triclinic BOS [P1, no. 1]
functional: r²SCAN+rVV10
hole eff. mass (9° from a): 0.65 m₀
hole effective mass at 10° from the normal to the ac plane: 0.79 m₀
hole effective mass at 5° from the normal to the ab plane: 1.9 m₀

VSnSe4, sheet
functional: DFT-r2SCAN
average DOS within approximately ±0.4 eV of the Fermi level: 0.353 states/eV per atom
spin polarization around the Fermi energy: 62.66 %
largest local spin magnetic moment μ_spin: 1.367 μ_B

rhombohedral InAgTe2 [R3m, no. 160]
functional: PET-OMat-S (machine-learned potential)
stiffness matrix element C44: 8.05 GPa
ν (Hill average): 0.371
polycrystalline longitudinal sound velocity: 2.856 km/s
transverse wave speed cT in a polycrystalline solid: 1.295 km/s
Debye temperature ΘD from the average sound velocity: 132.5 K
lab value: InAgTe2 (I-42d): longitudinal speed of sound 3.12 km/s (at room temperature, by ultrasonic pulse-echo, on a polycrystal); InAgTe2 (chalcopyrite, I-42d): Debye temperature 156 K (calorimetric, 0 K value, low-temperature specific heat); InAgTe2 (diamond-like, I-42d): transverse speed of sound 1.516 km/s (ceramic, ultrasonic resonance interference)

cubic MoBaO3
functional: PET-OMAD-S (machine-learned potential)
mean atomic volume: 13.0 Å3/atom

chalcopyrite MgSiN2 [I-42d, no. 122]
functional: DFT-PBEsol
mean atomic volume: 10.6 Å3/atom

tetragonal In11PdCe3 [P4/mmm, no. 123]
functional: DFT-r2SCAN
bulk modulus of elasticity: 60.5 GPa

MnCu2Ga [Fm-3m]
functional: DFT-HSE06
remark: without LO-TO splitting
maximum zone-center phonon frequency (no LO-TO splitting): 215 cm⁻¹

tetragonal ZnRu4Nb3 [P4/mmm, no. 123]
functional: DFT-r2SCAN
4d-projected local density of states at the Fermi level per eV per niobium atom: 0.63
4d-projected local density of states at the Fermi level per eV per ruthenium atom: 0.28
3d-projected local density of states at the Fermi level per eV per zinc atom: 0.004

rhombohedral Pt2Pd7CaSr2 [R-3m, no. 166]
functional: DFT-r2SCAN
ωp: 2.68 eV
Fermi-surface rms average of vF: 2.42 ×10⁵ m/s
resistivity–mean free path product (ρλ): 20.8 ×10⁻¹⁶ Ω m²
ħω_p,min: 2.43 eV
largest principal value of ωp: 2.80 eV
resistivity scaling figure of merit ρλ for the best axis: 19.5 ×10⁻¹⁶ Ω m²

tetragonal Ge (1 1 1) [I41/a, no. 88]
functional: DFT-r2SCAN
surface energy σ: 0.84 J m⁻²
lab value: Ge (Fd-3m): surface energy 1.06 J/m² ((111) face)

BaMn(SO4)2 [R-3], at 300 K
functional: r²SCAN+U
lattice thermal conductivity along the a axis: 2.2 W/m-K
κph ∥ b: 2.2 W/m-K
lattice part of the thermal conductivity along c: 1.7 W/m-K

monoclinic Ni7Fe3 [C2/m, no. 12]
functional: DFT-HSE06
remark: doubtful: it includes the strain energy of another functional's geometry
formation enthalpy: -0.22 eV/atom

orthorhombic VAgK2S4 [Fddd, no. 70]
functional: HSE06+D3
theoretical band gap: 2.34 eV

monoclinic TaNi2Ho3O9 [P21/c, no. 14]
functional: r²SCAN+U
mass density: 9.08 g/cc
energy relative to the most stable decomposition products: 29 meV/atom

tetragonal ZnAg2O2 [P43212, no. 96]
functional: DFT-r2SCAN
elastic constant C11: 127 GPa
elastic constant C12: 77.7 GPa
elastic constant C13: 104 GPa
elastic constant C33: 169 GPa
elastic constant C44: 37.0 GPa
elastic constant C66: 23.9 GPa

SnGe4Se5 [C2/m]
functional: DFT-r2SCAN
interband part of Im ε(ω) at a photon energy of 0.5 eV: 8.2
interband part of Im ε(ω) at a photon energy of 0.75 eV: 14
interband part of Im ε(ω) at a photon energy of 1 eV: 23
interband part of Im ε(ω) at a photon energy of 1.25 eV: 33
interband part of Im ε(ω) at a photon energy of 1.5 eV: 45
interband part of Im ε(ω) at a photon energy of 2 eV: 59

monoclinic Ge2SbTe4 [C2/m, no. 12]
functional: G0W0@r²SCAN
band narrowing at EF from r2SCAN to G0W0: -2 %
r2SCAN+G0W0 occupied QP bandwidth: 5.40 eV
Z(EF) from r2SCAN-based G0W0: 0.711

rhombohedral Rh3NiCa2 (10-11) [R-3m, no. 166], NSP calculation
functional: DFT-r2SCAN
surface energy σ: 1.51 J m⁻²

CuAl2AsSe2 [I-4m2], at 300 K
functional: DFT-r2SCAN
intragrain lattice thermal conductivity along a for a grain size of 100 nm: 5.3 W/m-K
single-grain lattice thermal conductivity κl (b axis, 100 nm grain): 5.3 W/m-K
lattice thermal conductivity κL of an individual 100 nm crystallite along the c axis: 1.8 W/m-K

Rb2PaF7 [C2/c]
functional: DFT-r2SCAN
⟨V_Bader⟩(Rb): 25.3 Å³
⟨V_Bader⟩(Pa): 13.8 Å³
⟨V_Bader⟩(F): 14.5 Å³

HfCrRuAl [F-43m]
functional: DFT-r2SCAN
elastic constant C11: 284 GPa
elastic constant C12: 111 GPa
elastic constant C44: 122 GPa

tetragonal Al4GaP5 [I-4, no. 82]
functional: r²SCAN+D3(BJ)
relative permittivity εr (electronic contribution, averaged over directions): 7.702
polarization-averaged long-wavelength refractive index: 2.775

rhombohedral Al4GaP3As2 [R3m, no. 160]
functional: MACE-MPA-0 (machine-learned potential)
formation enthalpy: -0.54 eV/atom

HfZrSnC [P63mc]
functional: DFT-r2SCAN
ωp: 5.02 eV
Fermi-surface rms average of vF: 6.61 ×10⁵ m/s
resistivity–mean free path product (ρλ): 14.4 ×10⁻¹⁶ Ω m²
ħω_p,min: 3.81 eV
largest principal value of ωp: 5.52 eV
resistivity scaling figure of merit ρλ for the best axis: 12.4 ×10⁻¹⁶ Ω m²

LaB3O6 [C2/c], at 600 K
functional: DFT-r2SCAN
100 × F_cubic/F_harmonic at classical thermal displacements: 17
four-phonon percentage of the total scattering rate of heat-carrying phonons: 21
percent of lattice heat conduction due to interband phonon tunneling: 21

Nb3As2Te2 [P-3m1]
functional: r²SCAN with the coupling to phonons
electronic specific heat coefficient γ calculated with r2SCAN: 15.05 mJ/(mol K²)

orthorhombic Li2H2Te [Immm, no. 71]
functional: DFT-r2SCAN
E_above_hull: 74 meV/atom
energy of cohesion: 2.66 eV/atom
mass density: 3.13 g/cc
formation energy per atom including spin-orbit coupling: -0.639 eV/atom

tetragonal GaAg4Sc5 [P4/mmm, no. 123]
functional: DFT-r2SCAN
color coordinate L*: 71
CIELAB a*: 5
b*: 2
C*: 5

orthorhombic AlPt3Y3 [Cmcm, no. 63]
functional: DFT-r2SCAN
bandwidth of hyperbolic dispersion: 0.00 eV
average interband ε₂ between 800 and 2500 nm: 45

rhombohedral Al3LaGe3 [R-3, no. 148]
functional: DFT-r2SCAN
modulus of rigidity: 41.8 GPa
elastic modulus (E): 103 GPa
Poisson's ratio: 0.23
mass density: 4.41 g/cc
bulk modulus of elasticity: 63.1 GPa
universal anisotropy index A^U: 0.38

trigonal Pt2MgSrGe2 [P-3m1, no. 164]
functional: DFT-r2SCAN
formation enthalpy: -0.84 eV/atom

orthorhombic Al2Sr5Sb6 [Pnma, no. 62]
functional: r²SCAN+rVV10
hole effective mass along the c axis: 0.43 m₀
effective hole mass parallel to a: 0.44 m₀
hole mass along the b-axis: 0.74 m₀